When Sr₃CaCu₂O₆ [#8] is calculated with r²SCAN, the highest phonon frequency ω_max is 593 cm⁻¹, the frequency of the uppermost LO branch as q → 0 is 593 cm⁻¹, the ⟨ωph⟩ is 272 cm⁻¹, the Debye temperature ΘD based on the mean phonon frequency ⟨ω⟩ is 522 K, the largest frequency gap in the phonon band structure is 0 cm⁻¹ and the zero-point vibrational energy is 50.6 meV per atom.

We ran r2SCAN+U on BaSrMn₂O₅ [#123] and found that its highest phonon frequency ω_max is 697 cm⁻¹, its frequency of the uppermost LO branch as q → 0 is 654 cm⁻¹, its ⟨ωph⟩ is 303 cm⁻¹, its Debye temperature ΘD based on the mean phonon frequency ⟨ω⟩ is 581 K, its largest frequency gap in the phonon band structure is 0 cm⁻¹ and its zero-point vibrational energy is 56.3 meV per atom.

We ran r²SCAN on NiZr6Cl15 [Im-3m] (remark: may be too low, without LO-TO splitting) and found that its highest phonon frequency ω_max is 323 cm⁻¹.

When ilmenite-type KSbO₃ is calculated with r²SCAN, the highest phonon frequency ω_max is 671 cm⁻¹, the frequency of the uppermost LO branch as q → 0 is 671 cm⁻¹, the ⟨ωph⟩ is 348 cm⁻¹, the Debye temperature ΘD based on the mean phonon frequency ⟨ω⟩ is 667 K, the largest frequency gap in the phonon band structure is 89 cm⁻¹ and the zero-point vibrational energy is 64.6 meV per atom.

When CuAu-ordered GaAs₀.₅P₀.₅ [#115] is calculated with r²SCAN, the highest phonon frequency ω_max is 374 cm⁻¹, the frequency of the uppermost LO branch as q → 0 is 371 cm⁻¹, the ⟨ωph⟩ is 215 cm⁻¹, the Debye temperature ΘD based on the mean phonon frequency ⟨ω⟩ is 413 K, the largest frequency gap in the phonon band structure is 44 cm⁻¹ and the zero-point vibrational energy is 40.1 meV per atom.

We ran r2SCAN+U on Ca2ScMoO6 [P21/c] and found that its highest phonon frequency ω_max is 789 cm⁻¹, its ⟨ωph⟩ is 339 cm⁻¹, its Debye temperature ΘD based on the mean phonon frequency ⟨ω⟩ is 651 K, its largest frequency gap in the phonon band structure is 120 cm⁻¹, its zero-point vibrational energy is 63.1 meV per atom and its specific heat cv at 298 K is 0.619 J/(g K).

When SrCu₂GeSe₄ [#40] is calculated with r²SCAN, the highest phonon frequency ω_max is 284 cm⁻¹, the frequency of the uppermost LO branch as q → 0 is 284 cm⁻¹, the ⟨ωph⟩ is 138 cm⁻¹, the Debye temperature ΘD based on the mean phonon frequency ⟨ω⟩ is 264 K, the largest frequency gap in the phonon band structure is 40 cm⁻¹ and the zero-point vibrational energy is 25.6 meV per atom. In the lab, SrCu2GeSe4 (Ama2) shows a Debye temperature of 240 K (polycrystal, calorimetric, Cp/T against T^2).

When Cu2Ge(PO4)2(OH)2·4H2O [P21/c] is calculated with r²SCAN, the highest phonon frequency ω_max is 3773 cm⁻¹, the frequency of the uppermost LO branch as q → 0 is 3773 cm⁻¹, the ⟨ωph⟩ is 881 cm⁻¹, the Debye temperature ΘD based on the mean phonon frequency ⟨ω⟩ is 1691 K, the largest frequency gap in the phonon band structure is 1553 cm⁻¹ and the zero-point vibrational energy is 163.9 meV per atom.

When Sc₃AsTe₃ [#11] is calculated with r2SCAN+rVV10 (remark: may be too low, without LO-TO splitting), the highest phonon frequency ω_max is 274 cm⁻¹.

When LuH₃ [#165] is calculated with r²SCAN (remark: has imaginary modes; may be too low, without LO-TO splitting), the highest phonon frequency ω_max is 1477 cm⁻¹.

We ran r²SCAN on SrZrGe₂O₇ [#5] and found that its highest phonon frequency ω_max is 902 cm⁻¹, its frequency of the uppermost LO branch as q → 0 is 884 cm⁻¹, its ⟨ωph⟩ is 376 cm⁻¹, its Debye temperature ΘD based on the mean phonon frequency ⟨ω⟩ is 721 K, its largest frequency gap in the phonon band structure is 148 cm⁻¹ and its zero-point vibrational energy is 69.9 meV per atom.

We ran r2SCAN+rVV10 on Pd₃P₂Se₆S₂ [#164] and found that its highest phonon frequency ω_max is 729 cm⁻¹, its frequency of the uppermost LO branch as q → 0 is 729 cm⁻¹, its ⟨ωph⟩ is 201 cm⁻¹, its Debye temperature ΘD based on the mean phonon frequency ⟨ω⟩ is 386 K, its largest frequency gap in the phonon band structure is 301 cm⁻¹ and its zero-point vibrational energy is 37.4 meV per atom.

When TaPt₂ [#63] is calculated with r²SCAN, the highest phonon frequency ω_max is 191 cm⁻¹, the ⟨ωph⟩ is 115 cm⁻¹, the Debye temperature ΘD based on the mean phonon frequency ⟨ω⟩ is 221 K, the largest frequency gap in the phonon band structure is 0 cm⁻¹, the zero-point vibrational energy is 21.4 meV per atom and the specific heat cv at 298 K is 0.127 J/(g K).

When Ba(SCN)Cl [#11] is calculated with r²SCAN, the highest phonon frequency ω_max is 2147 cm⁻¹, the frequency of the uppermost LO branch as q → 0 is 2146 cm⁻¹, the ⟨ωph⟩ is 348 cm⁻¹, the Debye temperature ΘD based on the mean phonon frequency ⟨ω⟩ is 668 K, the largest frequency gap in the phonon band structure is 1304 cm⁻¹ and the zero-point vibrational energy is 64.8 meV per atom.

We ran r2SCAN+U on BiMnO(AsO₄) [#2] and found that its highest phonon frequency ω_max is 862 cm⁻¹, its frequency of the uppermost LO branch as q → 0 is 862 cm⁻¹, its ⟨ωph⟩ is 347 cm⁻¹, its Debye temperature ΘD based on the mean phonon frequency ⟨ω⟩ is 665 K, its largest frequency gap in the phonon band structure is 166 cm⁻¹ and its zero-point vibrational energy is 64.5 meV per atom.

We ran r2SCAN+U on Rb₂FeF₅ [#62] and found that its highest phonon frequency ω_max is 564 cm⁻¹, its frequency of the uppermost LO branch as q → 0 is 564 cm⁻¹, its ⟨ωph⟩ is 218 cm⁻¹, its Debye temperature ΘD based on the mean phonon frequency ⟨ω⟩ is 417 K, its largest frequency gap in the phonon band structure is 59 cm⁻¹ and its zero-point vibrational energy is 40.5 meV per atom.